{"formula": "rock-salt lanthanum phosphide", "sg": "Fm-3m, #225", "case": "pressurized to 8 GPa", "xc": "GGA-PBEsol", "B0 [GPa]": 108, "expt.": "LaP (Fm-3m) at ambient pressure: bulk modulus 67 GPa"}
{"formula": "B1 barium selenide", "xc": "GGA-PBEsol", "B0 [GPa]": 40, "expt.": "bulk modulus 41.5 GPa"}
{"formula": "Al₃As₂Sb", "sg": "I-4m2, #119", "xc": "DFT-LDA", "B0 [GPa]": 68}
{"formula": "TiAl₂", "sg": "Fm-3m, #225", "xc": "PET-OMAD-S (machine-learned potential)", "B0 [GPa]": 68}
{"formula": "LiBiSe2", "sg": "R-3m", "xc": "GGA-PBEsol", "B0 [GPa]": 42}
{"formula": "barium hydride iodide", "sg": "P4/nmm, #129", "xc": "GGA-PBEsol", "B0 [GPa]": 29}
{"formula": "SrPdTeO₆", "sg": "P312, #149", "xc": "r2SCAN+rVV10", "B0 [GPa]": 109}
{"formula": "hcp thallium", "xc": "GGA-PBEsol", "B0 [GPa]": 36, "expt.": "bulk modulus 37.53 GPa (isothermal)"}
{"formula": "Gd₄Mg₅Ag₇", "sg": "P-43m, #215", "xc": "GGA-PBE", "B0 [GPa]": 57}
{"formula": "Ag₃Sb", "sg": "Pmm2, #25", "xc": "GGA-PBEsol", "B0 [GPa]": 96}
{"formula": "ErMg₂", "sg": "I4/mmm, #139", "xc": "GGA-PBE", "B0 [GPa]": 39}
{"formula": "PtPb₂", "sg": "I4/mmm, #139", "xc": "r²SCAN", "B0 [GPa]": 39}
{"formula": "Pb₄SnTe₅", "sg": "R-3m, #166", "xc": "r2SCAN+rVV10", "B0 [GPa]": 45}
{"formula": "In₂GaN₃", "sg": "P-3m1, #164", "case": "+2% (0001) biaxial strain", "xc": "GGA-PBEsol", "B0 [GPa]": 167}
{"formula": "ilmenite-type zinc metasilicate", "xc": "r²SCAN", "B0 [GPa]": 215, "expt.": "bulk modulus 216 GPa (powder, static compression to 12 GPa)"}
{"formula": "CoPa₂O₆", "sg": "C2/c, #15", "xc": "r2SCAN+U", "B0 [GPa]": 156}